## chalcopyrite Ga0.5Al0.5As [I-42d, No. 122], neutral Ga-on-As antisite defect, periodic cell with 40 atoms
WC results
remark: doubtful: the moment doesn't fit the electron count, so bands are partly filled on this k-mesh
calculated width of the largest electronic gap close to EF: 0.657 eV
calculated E_LUMO − E_HOMO: 0.000 eV

## BeAs2 [P21/c, No. 14], holes
r2SCAN + SOC results
remark: The undoped crystal's own electrons and holes change the coefficient by 10 μV/K or more up to 10¹⁸ per cm³ at 900 K, and the second set's often at heavier doping and lower temperature too. Those values hang on the gap, and on giving electrons and holes the same relaxation time. r2SCAN usually makes a gap too narrow. HSE06 gives these bands a gap of 1.40 eV
maximum S²σ/τ at 300 K: 10 ×10¹⁰ W/(m K² s)
maximum S²σ/τ at 600 K: 21 ×10¹⁰ W/(m K² s)
maximum S²σ/τ at 900 K: 33 ×10¹⁰ W/(m K² s)

## Ni4SnAs3 [Imm2]
DFT (r2SCAN) results
shear modulus: 56 GPa
elastic modulus: 149 GPa

## P63/mmc RhTe(10-11) on C2/m CoGe(001)
r2SCAN+rVV10 results
smallest cross-interface atomic separation: 2.39 Å
V_CPD: 0.78 eV

## C15H20ClNO3 [P-1, No. 2]
r2SCAN+rVV10 shifted to the HSE06 gap results
optical absorption edge at 1 μm⁻¹ (direct transitions only): 4.70 eV
calculated energy difference ΔE (absorption onset minus band gap): 0.02 eV
optical absorption edge at 10 μm⁻¹ (direct transitions only): 4.70 eV
absorption coefficient at 589 nm from direct transitions: 0.00 per μm
η_max of an ideal 0.5 μm thick solar cell (direct transitions only): 0.0 %

## C4H6F4Li2N2O11S4 [P-1, No. 2]
hybrid DFT (HSE06) results
calculated energy band gap: 5.30 eV

## ordered Ba0.5Ca0.5Au2Sn [R-3m, No. 166]
DFT (r2SCAN) results
imaginary dielectric function ε2 (interband only) at 3 eV: 6.6
imaginary dielectric function ε2 (interband only) at 5 eV: 5.7

## TaPd2Pt4 [C2/m, No. 12]
DFT (r2SCAN) results
real relative permittivity (n² − k²) at 633 nm: -3.8
Im(ε) at 633 nm: 27

## Co4Ni5 [I4/mmm]
DFT (r2SCAN) results
μ_Co: 1.98 μ_B

## ReO2F3 [P21/c, No. 14], holes
HSE06 + SOC results
remark: The holes are so heavy that they may hop rather than move in bands, which the calculation assumes
S at carrier concentration 1e+18 cm⁻³ and T = 600 K: 870 μV/K
S at carrier concentration 1e+19 cm⁻³ and T = 600 K: 671 μV/K
S at carrier concentration 1e+20 cm⁻³ and T = 600 K: 473 μV/K
S at carrier concentration 1e+21 cm⁻³ and T = 600 K: 274 μV/K

## RhTaO4 [I41md, No. 109], electrons
r2SCAN + SOC results
remark: The undoped crystal's own electrons and holes change the coefficient by 10 μV/K or more up to 10¹⁸ per cm³ at 900 K, and the second set's often at heavier doping and lower temperature too. Those values hang on the gap, and on giving electrons and holes the same relaxation time. r2SCAN usually makes a gap too narrow. HSE06 gives these bands a gap of 2.72 eV
maximum S²σ/τ at 300 K: 12 ×10¹⁰ W/(m K² s)
maximum S²σ/τ at 600 K: 22 ×10¹⁰ W/(m K² s)
maximum S²σ/τ at 900 K: 27 ×10¹⁰ W/(m K² s)

## calciotantite (CaTa4O11), holes
r2SCAN + SOC results
maximum S²σ/τ at 300 K: 7.4 ×10¹⁰ W/(m K² s)
maximum S²σ/τ at 900 K: 20 ×10¹⁰ W/(m K² s)

## cubic SiC2N4(100) on top of monoclinic YTaO4(11-1)
r2SCAN+rVV10 results
smallest cross-interface atomic separation: 1.62 Å

## Sc3Cu2Zn4 [C2/m]
DFT (r2SCAN) results
spectral extent of optical hyperbolicity: 0.00 eV
mean interband ε″ (800–2500 nm): 43

## Sr2Rh2Al [Immm, No. 71]
DFT (r2SCAN) results
shear modulus: 27.2 GPa
elastic modulus: 70.8 GPa
Poisson's ratio ν: 0.30
theoretical density: 5.87 g/cm³
modulus of hydrostatic compression: 58.0 GPa
universal elastic anisotropy (AU): 0.37

## LiSrSbS3 [P21/c, No. 14], electrons
HSE06 + SOC results
maximum S²σ/τ at 300 K: 3.7 ×10¹⁰ W/(m K² s)
maximum S²σ/τ at 600 K: 9.9 ×10¹⁰ W/(m K² s)
maximum S²σ/τ at 900 K: 17 ×10¹⁰ W/(m K² s)

## CrTa17N9 [Cm, No. 8]
DFT (r2SCAN) results
theoretical density: 15.21 g/cm³
energy above the convex hull of competing phases: 36 meV atom⁻¹
energy of cohesion: 7.72 eV per atom
Fermi-level density of states: 0.34 per eV per atom

## SrNbO2N [Ima2, No. 46], electrons
r2SCAN + SOC results
S at carrier concentration 1e+18 cm⁻³ and T = 600 K: -538 μV/K
S at carrier concentration 1e+19 cm⁻³ and T = 600 K: -342 μV/K
S at carrier concentration 1e+20 cm⁻³ and T = 600 K: -171 μV/K
S at carrier concentration 1e+21 cm⁻³ and T = 600 K: -101 μV/K

## cubic perovskite BaSnO3
DFT (r2SCAN) results
mean ε∞: 4.30
isotropic average of the static dielectric tensor: 18.5
mean polar phonon frequency: 58 meV
average phonon energy: 36 meV
measured: electronic permittivity 4.3 (cubic perovskite, single crystal, 300 K, spectroscopic ellipsometry), static permittivity 18 (cubic perovskite)

## C10H4N2S2 [P21/c, No. 14], (010)-plane biaxial strain: +2%
HSE06+D3(BJ) results
calculated energy band gap: 2.74 eV

## C3H3MnNaO6 [P213]
r2SCAN+U+rVV10 and HSE06 results
C11: 36.5 GPa
C12: 5.8 GPa
C44: 8.4 GPa

## In2PbSnBi2 [P-6m2, No. 187]
DFT (r2SCAN) results
theoretical density: 8.99 g/cm³
energy above the convex hull of competing phases: 109 meV atom⁻¹
energy of cohesion: 2.52 eV per atom
Fermi-level density of states: 0.46 per eV per atom

## ordered LiTaSe0.5Te1.5 [P3m1, No. 156], pressure: 4 GPa
CHGNet 0.3.0 (machine-learned potential) results
cell volume per atom: 20.2 Å3/atom

## SnGeSe3 [P21/c, No. 14]
r2SCAN+rVV10 results
rigid-layer exfoliation energy: 24.4 meV/Å²
d_interlayer (bulk): 7.24 Å
shortest interlayer contact distance d_min: 3.54 Å

## V2O5 [C2/m, No. 12], F incorporated on the O sublattice, Wyckoff position 4i (0.15, 0, 0.48), chemical potentials set by the decomposition products
r2SCAN+rVV10 with HSE06 band edges results
remark: further charges may be stable
formation energy with the Fermi level at midgap: -0.43 eV

## cubic ThO2(111)/trigonal MgAl2C2(0001) interface
r2SCAN+rVV10 with HSE06 band edges results
valence band offset (film relative to the substrate): -3.86 eV
conduction band offset (film relative to the substrate): -0.351 eV

## Cr2O5 [Cmcm, No. 63]
r2SCAN+U+rVV10 results
largest sphere-integrated spin magnetic moment: 0.74 μ_B
average spin splitting in the highest 1 eV of occupied states: 0.002 eV
average spin splitting within 1 eV above the conduction band minimum: 0.007 eV
altermagnetic stabilisation energy, min E_other − min EAM: 0.1 meV per magnetic atom

## CdCN2 [R-3m], (01-12) surface, ending in N over CdC
DFT (r2SCAN) results
surface energy γ: 0.41 J/m2

## Hg2RuBr8 [P-1]
r2SCAN+rVV10 results
paramagnetic Curie temperature θp: 22 K

## Cs2LiNd(BO3)2 [Pbcm, No. 57], absolute temperature 300 K
DFT (r2SCAN) results
phonon frequency at 50% of cumulative κ_lat (grain size 100 nm): 46 cm⁻¹
phonon frequency at 90% of cumulative κ_lat (grain size 100 nm): 281 cm⁻¹

## Li3ScTiV3Co5Ge5 [P1]
r2SCAN+rVV10 results
formation energy: -0.42 eV per atom

## Y6SnAs3S2 [C2/m, No. 12]
DFT (r2SCAN) results
density of states at the Fermi level with spin-orbit coupling: 0.23 per eV per atom